Simulation summary

| Compound | Symmetry | Case | Method | Remark | Result | experiment |
|---|---|---|---|---|---|---|
| intermetallic MnIr3 | Pm-3m | - | r2SCAN meta-GGA | - | CIE 1976 lightness 85; CIE a* 2; b* (CIELAB color) -2; CIELAB chroma 3 | - |
| Rb8O3Br2 | P6_3mc | - | r2SCAN+rVV10 | - | electric field gradient (EFG) Vzz at oxygen nuclei 1.16 ×10²¹ V/m²; O quadrupolar asymmetry parameter ηQ 0.87; absolute value of the nuclear quadrupole coupling constant of oxygen 0.717 MHz; highest nuclear quadrupole resonance frequency of oxygen 0.194 MHz | - |
| Si–Sb–S glass (6 at.% Si, 10 at.% Sb and 84 at.% S) | - | - | a learned potential | the network and its density may be an artifact of the potential | volumetric mass density 2.411 g/cc; number of atoms per unit volume 35.595 atoms/nm³ | - |
| Ga6W8Mo3Te5Se6S17 | P3 | - | r2SCAN+rVV10 | - | atomic volume 21.5 Å³ per atom | - |
| (NH4)2W3(S2)6S | P31m | - | HSE06+D3 | - | calculated minimum direct band gap 2.67 eV; calculated energy gap including spin-orbit interaction 2.57 eV; ρ_calc 3.40 g/cc; E_compound − E_competing phases 135 meV per atom | - |
| lithium calcium nickel oxide (LiCa3Ni8O16) | P1 | (30-2) facet | r2SCAN meta-GGA | perhaps lowered by a distortion | surface energy γ 1.40 J/m^2 | - |
| TeO3 | R-3c | Rh substituting for Te, 1 in 8 | DFT (PBEsol) | doubtful | calculated width of the largest electronic gap close to EF 0.293 eV | undoped TeO3 (R-3c): band gap = 3.1 eV (reanalysis of a published diffuse reflectance spectrum) |
| sodium niobium nitride (NaNbN2) | R-3m | - | G0W0@r2SCAN, before the exciton | - | calculated fundamental gap from G0W0 without electron–hole interaction 1.81 eV | - |
| scandium hafnium nitride (ScHfN2) | P6_3/mmc | - | DFT (PBEsol) | - | lowest zone-center optical phonon frequency (negative if imaginary) 79.65 cm⁻¹; phonon-limited basal-plane resistivity at 300 K 20.84 uOhm cm; phonon-limited resistivity along the c axis at 300 K 10.63 uOhm cm; λ 0.386; conduction-electron mean free path at 300 K 8.554 nm | - |
| intermetallic LaRuGa2 | Pnma | - | r2SCAN meta-GGA | - | La 5d partial density of states at the Fermi level per eV per La atom 0.21; La 4f partial density of states at the Fermi level per eV per La atom 0.046; Ru 4d partial density of states at the Fermi level per eV per Ru atom 0.28; Ga 4s partial density of states at the Fermi level per eV per Ga atom 0.008; Ga 4p partial density of states at the Fermi level per eV per Ga atom 0.13 | - |
| Mg3Hf2TiIr3Ga3 | Imm2 | - | MACE-MPA-0+D3(BJ) (machine-learned potential) | - | heat of formation -0.56 eV/atom | - |
| intermetallic La2RuCu | Amm2 | - | r2SCAN meta-GGA | - | average partial charge on lanthanum by Bader partitioning 1.17 e; average partial charge on ruthenium by Bader partitioning -1.41 e; average partial charge on copper by Bader partitioning -0.94 e | - |
| half-Heusler CdCuSb | - | - | BEEF-vdW | - | atomic volume 22.3 Å³ per atom | - |
| Ba2UO2(PO4)2 | P-1 | - | r2SCAN meta-GGA | - | bulk-to-shear modulus ratio 2.29; vl 3.81 km/s; vt 2.01 km/s; mean acoustic wave velocity 2.24 km/s; Debye characteristic temperature 266 K; minimum lattice thermal conductivity κ_min 0.69 W/m·K | - |
| intermetallic Mn5Fe2Pt3 | P4/mmm | - | PET-OMat-S (machine-learned potential) | doubtful: it relaxed to a cell whose proportions differ from the given one's by over 8% | K0 119 GPa | - |
| Y4Si2O7S3 | I4_1/amd | vacancy on the S sublattice (VS), Wyckoff site 4a, x = 0, y = 0.75, z = 0.12 | r2SCAN with HSE06 band edges | further charges may be stable | N_unpaired (q = +2) 0.00; N_unpaired (q = +1) 1; N_unpaired (q = 0) 0.00 | - |
| CeYO2Br2 | P4mm | - | HSE06 hybrid DFT | - | calculated band gap Eg 3.51 eV | - |
| SnHg3Mg4S6Te2 | I4mm | - | r2SCAN meta-GGA | - | heat of formation -0.76 eV/atom | - |
| Lu2O2(O2) | C2/m | - | r2SCAN meta-GGA | - | vibrational free energy F_vib at T = 50 K 63 meV per atom; vibrational free energy F_vib at T = 100 K 62 meV per atom; vibrational free energy F_vib at T = 200 K 52 meV per atom; vibrational free energy F_vib at T = 298 K 35 meV per atom; vibrational free energy F_vib at T = 600 K -55 meV per atom; vibrational free energy F_vib at T = 1000 K -229 meV per atom | - |
| CrHfNSe2 | P321 | - | r2SCAN+rVV10 | the magnetic order is undecided | largest atomic magnetic moment 3.04 μ_B; magnetisation μ0M 0.40 T; absolute spin polarisation at the Fermi level 87 %; energy advantage of parallel spin alignment over the best alternative arrangement 0.0 meV per magnetic atom | - |
| α-gadolinium dicarbide | - | - | r2SCAN meta-GGA | - | {001} Wulff area fraction 25.9 % | - |
| thallium barium bromide (TlBa3Br7) | Cmcm | - | r2SCAN+rVV10 | - | heat of formation -2.18 eV/atom | - |
| thallium niobium oxide (TlNbO4) | P2/c | - | r2SCAN meta-GGA | - | K0 150 GPa | - |
| yttrium bismuth sulfide (Y5Bi4S) | I4/m | (110) facet, 20.4 Å slab | HSE06 hybrid DFT | doubtful: it includes the strain energy of another functional's geometry | surface energy γ 0.80 J/m^2 | - |